Simulation summary

NbAs (I41md) was studied in r2SCAN, where its E_hull equals 0.0 meV atom⁻¹, its atomisation energy per atom equals 5.44 eV per atom, its total density of states (TDOS) at E_F equals 0.06 per eV per atom, its Sommerfeld constant without mass enhancement equals 0.30 mJ/(mol K²) and its ρ equals 7.92 g/cm3. In experiments on it, the Sommerfeld coefficient is 0.09 mJ/(mol K²) (below 7 K, by thermal relaxation calorimetry, on three single crystals together) and the density is 7.93 g/cm³ (tetragonal).
Within r2SCAN, monoclinic Zr2AlSn (No. 11) is found to have an E_hull of 89 meV atom⁻¹, an atomisation energy per atom of 5.11 eV per atom, a total density of states (TDOS) at E_F of 0.46 per eV per atom, a Sommerfeld constant without mass enhancement of 4.36 mJ/(mol K²), a ρ of 6.36 g/cm3 and a heat of formation with spin-orbit effects included of -0.556 eV per atom.
NaTl3Pa2S6 (C2/m) was studied in r2SCAN+rVV10, where its E_hull equals 51 meV atom⁻¹, its atomisation energy per atom equals 4.66 eV per atom, its total density of states (TDOS) at E_F equals 0.37 per eV per atom, its Sommerfeld constant without mass enhancement equals 10.6 mJ/(mol K²), its ρ equals 6.80 g/cm3 and its heat of formation with spin-orbit effects included equals -1.262 eV per atom.
Within r2SCAN, hexagonal SrIrGe (No. 187) is found to have an E_hull of 62 meV atom⁻¹, an atomisation energy per atom of 4.88 eV per atom, a total density of states (TDOS) at E_F of 0.62 per eV per atom, a Sommerfeld constant without mass enhancement of 4.38 mJ/(mol K²), a ρ of 8.22 g/cm3 and a heat of formation with spin-orbit effects included of -0.603 eV per atom.
Within r2SCAN, monoclinic Ti4Ta2Sn3C3 (No. 15) is found to have an E_hull of 26 meV atom⁻¹, an atomisation energy per atom of 6.29 eV per atom, a total density of states (TDOS) at E_F of 0.49 per eV per atom, a Sommerfeld constant without mass enhancement of 13.8 mJ/(mol K²), a ρ of 8.69 g/cm3 and a heat of formation with spin-orbit effects included of -0.681 eV per atom.
Within r2SCAN, La3Ni3Cu (Cmcm) is found to have an E_hull of 3 meV atom⁻¹, an atomisation energy per atom of 4.48 eV per atom, a total density of states (TDOS) at E_F of 0.70 per eV per atom, a Sommerfeld constant without mass enhancement of 11.48 mJ/(mol K²) and a ρ of 7.62 g/cm3.
trigonal BiScSbO6 (No. 163) was studied in r2SCAN, where its E_hull equals 108 meV atom⁻¹, its atomisation energy per atom equals 4.85 eV per atom, its total density of states (TDOS) at E_F equals 0.30 per eV per atom, its Sommerfeld constant without mass enhancement equals 6.30 mJ/(mol K²), its ρ equals 6.73 g/cm3 and its heat of formation with spin-orbit effects included equals -1.912 eV per atom.
cubic Ti2MnRu (No. 225) was studied in r2SCAN, where its E_hull equals 27 meV atom⁻¹, its atomisation energy per atom equals 5.18 eV per atom, its total density of states (TDOS) at E_F equals 0.63 per eV per atom, its Sommerfeld constant without mass enhancement equals 5.92 mJ/(mol K²) and its ρ equals 7.47 g/cm3.